Simulation summary

formula & symmetry & case & observed & method & remark & result \\
\hline
cubic MgAu (110)/rhombohedral IrF₃ (10-11) interface & - & - & - & r2SCAN+rVV10 & - & shortest distance across 1.84 Å; interface dipole -2.69 eV \\
intermetallic Ti₃Fe₂Cu & P4/mmm, No. 123 & - & - & r2SCAN & - & permittivity at 633 nm (ε1) 2.3; permittivity at 633 nm (ε2) 20 \\
Ag4PuF10 & I4/m & - & - & r2SCAN+U & - & magnetisation 0.11 T; spin polarisation at Fermi level 100 % \\
CdTl4Sb4S & R3m & - & - & HSE06 & - & formation energy -0.03 eV per atom \\
Ba₂SrB₆O₁₂ & R-3c, No. 167 & electrons & - & HSE06 + SOC & - & highest power factor over relaxation time (300 K) 3.2 ×10¹⁰ W/(m K² s); highest power factor over relaxation time (600 K) 9.1 ×10¹⁰ W/(m K² s); highest power factor over relaxation time (900 K) 15 ×10¹⁰ W/(m K² s) \\
intermetallic YNi₄Rh & Cmmm, No. 65 & - & - & r2SCAN & - & reflectance (450 nm) 59 %; reflectance (550 nm) 62 %; reflectance (633 nm) 64 %; reflectance (650 nm) 64 % \\
intermetallic MgAgIn & P-6m2, No. 187 & - & - & r2SCAN & - & permittivity at 633 nm (ε1) -22; permittivity at 633 nm (ε2) 34 \\
GdYScSbO7 & Imma & at 300 K & - & r2SCAN & - & frequency below which heat is carried (50%) 57 cm-1; frequency below which heat is carried (90%) 359 cm-1 \\
α-Bi₂O₂(SeO₃) & - & - & - & r2SCAN+rVV10 & - & mean on site force constant (Bi) 200 N/m; mean on site force constant (Se) 529 N/m; mean on site force constant (O) 180 N/m \\
SrVTeO₆ & P312, No. 149 & at 300 K & - & r2SCAN & - & lattice thermal conductivity within one 100 nm grain (a) 3.0 W/(m K); lattice thermal conductivity within one 100 nm grain (b) 3.0 W/(m K); lattice thermal conductivity within one 100 nm grain (c) 1.8 W/(m K) \\
intermetallic Y₃AgAu & Cmcm, No. 63 & - & - & r2SCAN & metallic, and in good metals electrons carry most of the heat & bulk over shear modulus 2.05; longitudinal sound speed 3.89 km/s; transverse sound speed 2.12 km/s; mean sound speed 2.36 km/s; Debye temperature 239 K; minimum lattice thermal conductivity 0.52 W/(m K) \\
perovskite RbCaH₃ & - & +2.4% biaxial strain in the (001) plane & - & TPSS & - & electron effective mass 0.52 electron masses \\
Ba₅Ge₂Te₂ & Cmce, No. 64 & - & - & r2SCAN+rVV10 & - & mean Bader charge (Ba) 1.24 e; mean Bader charge (Ge) -1.67 e; mean Bader charge (Te) -1.43 e \\
Na₃Hg₂RhO₆ (sodium mercury rhodium oxide) & C2/m, No. 12 & - & - & HSE06 & - & sizes of the largest moments within atomic spheres (Rh) 0.99 μB; sizes of the largest moments within atomic spheres (O) 0.12 μB \\
P3121 Se(10-10) on F-43m InP(111)A, fit 2 & - & - & - & r2SCAN+rVV10 & - & work of separation 0.883 J/m²; shortest distance across 2.22 Å; interface dipole -0.0616 eV \\
K₃BaSrBi₃S₈ & R-3m, No. 166 & - & - & r2SCAN+rVV10 & - & formation energy -1.33 eV per atom \\
LiCo2S4 & Fd-3m & - & - & r2SCAN & - & density 3.84 g/cm³; energy above competing phases 71 meV/atom; cohesive energy 3.90 eV/atom; states at Fermi level 0.79 per eV per atom \\
SrFe3(PO4)3 & Imma & at 600 K & - & r2SCAN+U & - & lattice thermal conductivity 2.0 W/(m K); isotopically pure lattice thermal conductivity 2.0 W/(m K); lattice thermal conductivity in 100 nm grains 1.7 W/(m K); lattice thermal diffusivity 0.67 mm²/s; isochoric heat capacity 2.99 MJ/(m³ K); heat capacity weighted anharmonic linewidth percent of frequency 3.8 \\
Ca₂BiF (calcium bismuth fluoride) & P2₁/c, No. 14 & electrons & - & r2SCAN + SOC & The undoped crystal's own electrons and holes change the coefficient by 10 μV/K or more up to 10¹⁸ per cm³ at 900 K, and the second set's often at heavier doping and lower temperature too. Those values hang on the gap, and on giving electrons and holes the same relaxation time. r2SCAN usually makes a gap too narrow & Seebeck coefficient at 900 K (doping 1e+18 per cm³) -643 μV/K; Seebeck coefficient at 900 K (doping 1e+19 per cm³) -481 μV/K; Seebeck coefficient at 900 K (doping 1e+20 per cm³) -292 μV/K; Seebeck coefficient at 900 K (doping 1e+21 per cm³) -142 μV/K \\
intermetallic TiNiIr & P6₃/mmc, No. 194 & - & - & r2SCAN & - & resistivity at 300 K (a) 28 μΩ cm; resistivity at 300 K (c) 20 μΩ cm \\
MnAg₃Se₄ (manganese silver selenide) & I-42m, No. 121 & spins alternating (001) planes & - & PBEsol & - & density of states within about 0.4 eV of the Fermi level 0.467 states/eV per atom; largest spin moment on one atom 2.382 μB; energy relative to the ferromagnetic start 27.73 meV per Mn atom \\
Y₃Pd₂Ga₃Ge (yttrium palladium gallium germanide) & P-62m, No. 189 & (10-10) facet, 6.4 Å film & - & PBEsol & - & work function 3.32 eV \\
intermetallic LiTaIrAl & F-43m, No. 216 & - & - & r2SCAN shifted to the HSE06 gap & - & direct absorption at 589 nm 4.7 per μm; efficiency of an ideal solar cell 0.5 μm thick by direct absorption 8.9 % \\
amorphous C47Si46H7 at 2.418 g/cm³ & - & - & - & r2SCAN+rVV10 & a learned potential made the glass; the glass is under strong stress & pressure -10.6 GPa \\
MoGe (molybdenum germanide) & Pnma, No. 62 & - & - & r2SCAN & - & shear modulus 93 GPa; Young's modulus 238 GPa \\
intermetallic Sc₂ZrNi₃ & Cmmm, No. 65 & - & - & r2SCAN & - & wavelength (dip in reflectance) 620 nm; reflectance (dip in reflectance) 39 % \\
Ga₄P₃Bi & I-42m, No. 121 & - & - & HSE06 & - & formation energy -0.32 eV per atom \\
NaAu₃TiSe₄ (sodium gold titanium selenide) & P-43m, No. 215 & - & - & r2SCAN + SOC & - & valence split off energy 0.084 eV; valence spin splitting 0.00 meV; conduction spin splitting 0.00 meV \\
TaS₂ (tantalum sulfide) & R-3m, No. 166 & - & TaS2 (Fmm2): volume 35.06 Å³/atom (diffraction) & HSE06+D3(BJ) & - & volume 18.4 Å³ per atom \\
intermetallic Ca₂RhSn₂ & C2/m, No. 12 & - & - & r2SCAN & - & permittivity at 633 nm (ε1) -0.08; permittivity at 633 nm (ε2) 14 \\
NpV₂O₆ (neptunium vanadium oxide) & C2/m, No. 12 & - & - & r2SCAN+U shifted to the HSE06 gap & - & computed onset above band gap 0.15 eV; onset of direct absorption at 10 per μm 2.65 eV; direct absorption at 589 nm 0.00 per μm; efficiency of an ideal solar cell 0.5 μm thick by direct absorption 11.3 % \\
CrW₃(PO₄)₆ & P1, No. 1 & - & - & r2SCAN+U & - & bulk over shear modulus 1.48; longitudinal sound speed 5.24 km/s; transverse sound speed 3.13 km/s; mean sound speed 3.46 km/s; Debye temperature 432 K; minimum lattice thermal conductivity 1.1 W/(m K) \\